Computed values

compound & space group & case & method & remark & result & lab value \\
\hline
fcc Al(111) on tetragonal KAgO(101) & - & - & r2SCAN+rVV10 & this method failed a lab check: work of separation & work of separation 1.20 J m⁻² & - \\
rhombohedral diantimony tritelluride & R$\bar{3}$m, no. 166 & electron transport & HSE06 with spin–orbit coupling & - & Seebeck coefficient at 900 K and a carrier concentration of 1e+19 cm⁻³ -67 μV K⁻¹; Seebeck coefficient at 900 K and a carrier concentration of 1e+20 cm⁻³ -154 μV K⁻¹ & - \\
orthorhombic molybdenum monophosphide & Pnma, no. 62 & - & r2SCAN & - & atomic volume 14.5 Å3/atom & MoP (P-6m2): volume = 14.35 Å³/atom (diffraction) \\
K5AsS4F2 & Amm2 & - & r2SCAN+rVV10 & - & atomic volume 27.2 Å3/atom & - \\